Formula; Symmetry; System; Functional; Result; expt.
ZnMgO2; P-4m2; -2% [001] uniaxial strain; B3LYP; theoretical direct gap Eg,dir 4.126 eV; ZnMgO2 (alloy, P63mc): band gap = 4.5 eV (film)
HgS; C2/c; temperature: 600, bands: hse06, carriers: electrons, doping: 19; strained cells' stresses (r2SCAN); longitudinal modulus M passed to AMSET 33 GPa; -
MnNi2O4; P-1; -; r2SCAN+U; mean atomic volume 10.2 Å3/atom; -
CuTaTi; P4/nmm; -; GGA-PBEsol; E_f -0.08 eV/atom; -
YMg3AsP2; P63mc; -; r2SCAN+rVV10; "crystallographic density Dx 3.14 g/cm³; energy above the lowest-energy combination of other phases 47 meV/atom; cohesive energy 3.91 eV/atom"; -
RuLa; P63/mmc; -; r²SCAN; ρλ product along the least favorable axis 31.3 ×10⁻¹⁶ Ω m²; -
C10H16N2Se2; P-1; 1 GPa; HSE06+BSE; "binding energy of the lowest Q = 0 exciton 1.082 eV; lowest dipole-allowed exciton energy 2.755 eV"; -
Bi2Sr5OTe; P4/mmm; 1.5 GPa; GGA-PBEsol; average electron effective mass 0.18 m_e; -
Nb2GeB2; Pmmn; -; r²SCAN; E_f -0.61 eV/atom; -
UO10H2S2; P21/c; -; r²SCAN; E_f -1.82 eV/atom; -
WIn2Ba3O9; P-3m1; -; r²SCAN; hole effective mass in the ab plane 2.0 m_e; -
defect stannite ZnGa2Se4; I-42m; -; r²SCAN; cV(298 K) 0.316 kJ/(kg K); -
ScPo; P63/mmc; -; r²SCAN; "spin polarization of the current (negative for minority spin) 0.00 %; smallest principal plasma frequency 2.00 eV; ωp (maximum over directions) 3.85 eV; product of bulk resistivity and electron mean free path 24.1 10⁻¹⁶ Ω m²; resistivity times electron mean free path along the axis where the product is smallest 13.5 10⁻¹⁶ Ω m²; ρ0λ along the worst transport axis 40.0 10⁻¹⁶ Ω m²"; -
AlY3N; Pm-3m; -; r²SCAN; room-temperature resistivity 25.0 micro-ohm cm; -
tetragonal FeGa3(101)/orthorhombic LaYO3(001); -; -; r2SCAN+rVV10; "shortest interfacial contact distance 1.88 Å; dipole potential step across the interface 2.20 eV"; -
InPd4Ca5; P4/mmm; -; r²SCAN; ρλ product along the least favorable axis 19.4 ×10⁻¹⁶ Ω m²; -